Calculated properties

BeAl2Te4 (I-4) | DD-PBE0 | computed band gap 2.39 eV
SrLaZnRuO6 (Pc) | HSE06 | computed band gap 2.77 eV
K2C3O3N3H (Cmcm) | HSE06 | computed band gap 5.89 eV; vs experiment: optical gap = 4.94 eV (UV absorption cut-off edge)
Fe13Ge2 (P-1) | r²SCAN | computed band gap 0.00 eV
ordered Hf0.25Ti0.75C (Cmmm) | LAK | computed band gap 0.00 eV
gamma-CsPbI3 (Pnma) | optPBE-vdW | computed band gap 2.53 eV
BiTeO4 (Cc) | HSE06 | computed band gap 3.81 eV
CsZn4Bi3 (P4/mmm) | HSE06 | computed band gap 0.00 eV
Am2O2Br (C2/m) | HSE06 | computed band gap 0.30 eV
RhIr2Pt2 (C2/m) | r²SCAN | computed band gap 0.00 eV
YCr2ZrO6 (P21) | HSE06 | computed band gap 1.23 eV
CdInGaGeN4 (I-4) | r²SCAN | computed band gap 0.94 eV